Simulation summary

1. Th2Tl (I4/mcm): DFT (r2SCAN) N(EF) including spin-orbit coupling 0.80 per eV per atom
2. delta-Ni2Al3: DFT (r2SCAN) formation enthalpy -0.6 eV/atom; vs measured: formation enthalpy -283 kJ/mol (δ, 298 K)
3. lithium antimonate (Pnna): DFT (r2SCAN) cell volume per atom 11 Å³/atom; vs measured: volume 10.78 Å³/atom (diffraction)
4. ScPd/GaN(000-1) metal-semiconductor junction: DFT (r2SCAN) specific interfacial energy 0.35 J m-2
5. SrRuSi3 (I4mm): DFT (r2SCAN) formation enthalpy -0.5 eV/atom
6. SrY2AgAu2In3 (Amm2): DFT (r2SCAN) free-carrier plasma frequency 3.57 eV, root-mean-square Fermi velocity 5.40 ×10⁵ m/s, bulk resistivity × electron mean free path 21.8 ×10⁻¹⁶ Ω m², minimum plasma frequency 2.52 eV, Drude plasma energy (maximum over directions) 4.98 eV, ρλ product along the best axis 11.7 ×10⁻¹⁶ Ω m²
7. Zr2MnRh (P4/mmm): DFT (r2SCAN) bare intraband plasma frequency ħω_p 5.48 eV, lowest unscreened intraband plasma energy over electric-field directions 5.39 eV, lowest plasmon energy 12.19 eV, quasi-static Q_LSPR (−ε1/ε2) at 633 nm 0.31, solar energy absorption of an opaque layer 39 %, visible light transmission (VLT) through a 10 nm film 28 %
8. Be2GeSiP4 (I-4): HSE06 with spin–orbit coupling intrinsic Seebeck coefficient along the a axis at 900 K 74 μV K⁻¹, Seebeck coefficient along c at zero doping and T = 900 K 223 μV K⁻¹
9. ZnPdTeO6 (P-31c): r2SCAN with spin–orbit coupling valence-band spin splitting 0.00 meV, coefficient α of the SOC-induced valence-band spin splitting 0.00 eV Å, conduction-electron spin splitting 0.00 meV, coefficient α of the linear-in-k spin splitting in the conduction band 0.00 eV Å
10. Mg3Ta2O8 (C2/c), conduction electrons: r2SCAN with spin–orbit coupling (remark: The electrons are so heavy that they may hop rather than move in bands, which the calculation assumes) thermopower S with 1e+18 carriers/cm³ at 900 K -857 μV K⁻¹, thermopower S with 1e+19 carriers/cm³ at 900 K -658 μV K⁻¹, thermopower S with 1e+20 carriers/cm³ at 900 K -460 μV K⁻¹, thermopower S with 1e+21 carriers/cm³ at 900 K -262 μV K⁻¹
11. Tb3ONSe2 (C2/m), vanadium dopant on a Tb site, site 4i at 0.39 0 0.06: r2SCAN with HSE06 band edges (remark: further charges may be stable) non-4f unpaired-electron count for net charge +2 0.00, non-4f unpaired-electron count for net charge +1 1, non-4f unpaired-electron count for net charge 0 2
12. Rh2As (Fm-3m): GAM cell volume per atom 16 Å³/atom
13. Li2Hf(BO3)2 (P-3): r2SCAN+rVV10 minimum B–O interatomic distance 1.37 Å, minimum Li–O interatomic distance 1.92 Å, minimum Hf–O interatomic distance 2.09 Å
14. (111)-oriented face-centered cubic strontium surface, Sr-terminated, with Sr beneath: DFT (r2SCAN) work function Φ 2.8 eV; vs measured: Sr (fcc, Fm-3m): work function 2.59 eV
15. C18H6Mg3O12 (R-3): hybrid DFT (HSE06) calculated smallest valence-to-conduction band separation at the same k-point 4.36 eV, calculated fundamental gap including spin–orbit effects 4.33 eV
16. copper(I) hexafluoroarsenate (Fm-3m): DFT (r2SCAN) 2p-projected electron count per F site in the occupied bands 5.4, fluorine 2p band centre (filled states only, Fermi level at zero) -6.36 eV
17. (NH4)2MnCl6 (I4/m): r2SCAN+U+rVV10 E_hull 0.0 meV per atom, calculated density 2.23 g/cm^3
18. barium metavanadate (C222): DFT (r2SCAN) hole effective mass along a 2.1 m0, c-axis hole effective mass 2.7 m0, m*h,b 32 m0
19. MoPdPt6 (P4/mmm): DFT (r2SCAN) shear modulus μ 93.3 GPa, modulus of elasticity in tension 250 GPa, Poisson's ratio 0.34, calculated density 18.8 g/cm^3, bulk modulus B 265 GPa, universal anisotropy index (5G_V/GR + KV/KR − 6) 0.33
20. Y2C electride (R-3m): B3LYP magnetic moment 0.0 μ_B/atom
21. GaAl2N3 (P-3m1), +2.4% shear strain between [0001] and [1-100]: HSE06+BSE RI at 589 nm (incl. excitons) 2.499; vs measured: GaAl2N3 (alloy, P63mc): refractive index 2.211 (film, along c, prism coupling at 632.8 nm)
22. Pd3ZnO6 (Cmmm), neutral Zn self-interstitial, 40-atom cell, from the pure elements: DFT (r2SCAN) formation energy E_f 1.1 eV
23. Pd6SnSbTe (I4mm): DFT (r2SCAN) elastic modulus c11 155 GPa, elastic modulus c12 93.8 GPa, elastic modulus c13 91.2 GPa, elastic modulus c33 156 GPa, elastic modulus c44 37.3 GPa, elastic modulus c66 56.0 GPa
24. RhPd3 (I4/mmm): DFT (r2SCAN) width of the hyperbolic region 0.00 eV, interband ε2 averaged over 800–2500 nm 64
25. zircon-type thorium silicate, neutral vacancy on the Si sublattice: DFT (r2SCAN) change in net magnetic moment per vacancy 2 Bohr magnetons
26. GdAg6O8Cl (Fm-3m): DFT (r2SCAN) saturation magnetisation μ_0M_s 0.32 T, spin polarization P at the Fermi energy -2 %
27. Sr2AuIn8 (P4/mmm): DFT (r2SCAN) 5d-projected electron count per Au site in the occupied bands 9.5, gold 5d band centre (filled states only, Fermi level at zero) -5.38 eV, 5s-projected electron count per In site in the occupied bands 1.3, indium 5s band centre (filled states only, Fermi level at zero) -5.15 eV, 5p-projected electron count per In site in the occupied bands 2.1, indium 5p band centre (filled states only, Fermi level at zero) -2.76 eV
28. Sc8NSe4S3 (R-3m): DFT (r2SCAN) scandium 3d density of states at the Fermi energy per eV per scandium atom 0.77, nitrogen 2p density of states at the Fermi energy per eV per nitrogen atom 0.037, selenium 4p density of states at the Fermi energy per eV per selenium atom 0.084, sulfur 3p density of states at the Fermi energy per eV per sulfur atom 0.036
29. Ca3AlSi3 (C2/m): DFT (r2SCAN) cell volume per atom 23 Å³/atom
30. (-112)-oriented ordered Sb2Se2.625S0.375 surface (P-1), Se3S-terminated, with Sb8Se6 beneath, from the bulk band edges: r2SCAN+rVV10 surface electron affinity (EA) 4.2 eV
31. LaAgGa (P-6m2): DFT (r2SCAN) density of electronic states at εF 0.43 per eV per atom
32. L12 CrPt3, Cu dopant on a Cr site, 1 in 8: hybrid DFT (HSE06) (remark: doubtful) cell spin magnetic moment 23.21 Bohr magnetons